First-principles data

Q: What does PET-OMat-S (machine-learned potential) give for hafnium-site tungsten (next to 2 C and 1 N) in orthorhombic Hf4CN (space group Cmmm) (1/16 substitution)?
A: The substitution energy E_sub is 0.76 eV.

Q: What does r²SCAN+rVV10 give for triclinic C12H16Cl5N2Sb (space group P-1)?
A: The distance to the convex hull is 126 meV/atom, the cohesive energy is 4.44 eV atom⁻¹, the D_calc is 1.88 g cm⁻³ and the heat of formation with spin-orbit effects included is -0.302 eV atom⁻¹.

Task: estimate the r²SCAN+rVV10 result for monoclinic C15H13ClN2O2 (space group Cc).
Answer: average Bader volume of C 9.7 Å^3, average Bader volume of H 6.1 Å^3, average Bader volume of O 17.2 Å^3, average Bader volume of N 13.8 Å^3 and average Bader volume of Cl 29.3 Å^3

Task: estimate the DFT-r2SCAN result for Ta2NiRuSn2 (space group I-42d).
Answer: rms atomic displacement of tantalum per Cartesian direction at 298 K 0.059 Å, rms atomic displacement of nickel per Cartesian direction at 298 K 0.065 Å, rms atomic displacement of ruthenium per Cartesian direction at 298 K 0.056 Å and rms atomic displacement of tin per Cartesian direction at 298 K 0.063 Å

Q: What does r²SCAN+rVV10 give for Fe substituting for Pb in alpha-PbO2 (space group Pbcn) (12.5% Fe)?
A: The total magnetic moment per cell is 3.969 Bohr magnetons and the maximum local spin moment is 3.185 Bohr magnetons.

Q: What does r²SCAN + SOC give for monoclinic TlIn3S5 (space group C2/m)?
A: The r2SCAN E_g w/ SOC is 2.10 eV.

Q: What does DFT-r2SCAN give for LaIr3Si2 (space group Imma)?
A: The shear modulus is 110 GPa, the elastic modulus is 280 GPa, the Poisson ratio is 0.27, the D_calc is 12.8 g cm⁻³, the bulk modulus is 207 GPa and the universal anisotropy index A^U is 0.19.

In experiments on Cu2ZnGeS2Se2 (alloy, I-4), the band gap is 1.69 eV (film, external quantum efficiency edge).
Task: estimate the DFT (LDA) result for Cu2ZnGeS2Se2 (space group Fmm2) (remark: doubtful: the gap is so narrow that the bands may be crossed or inverted).
Answer: calculated smallest direct gap 0.079 eV

Task: estimate the DFT-r2SCAN result for orthorhombic Ba2Nb2O7 (space group Cmc21) (T = 600 K).
Answer: lattice thermal conductivity (κ_l) along [100] 2.6 W/m-K, lattice thermal conductivity along the b axis 1.0 W/m-K and lattice thermal conductivity κ_l in the c direction 1.3 W/m-K

Q: What does DFT-r2SCAN give for Ra3SrCa2W2O12 (space group R3)?
A: The distance to the convex hull is 18 meV/atom, the cohesive energy is 6.03 eV atom⁻¹, the D_calc is 7.76 g cm⁻³ and the heat of formation with spin-orbit effects included is -3.002 eV atom⁻¹.

Q: What does DFT-r2SCAN give for rhombohedral K10PbHf3Mo12O48 (space group R-3)?
A: The distance to the convex hull is 12 meV/atom, the cohesive energy is 5.56 eV atom⁻¹, the D_calc is 4.06 g cm⁻³ and the heat of formation with spin-orbit effects included is -2.391 eV atom⁻¹.

Task: estimate the r²SCAN shifted to the HSE06 gap result for orthorhombic Pr2(CN2)NBr (space group Cmmm).
Answer: long-wavelength index of refraction 2.22, ion-clamped dielectric constant 4.94, refractive index n (λ = 589 nm) 2.31, double refraction at long wavelengths 0.103, birefringence at 589 nm 0.111 and direct-transition absorption onset at α = 1 × 10⁴ cm⁻¹ 3.23 eV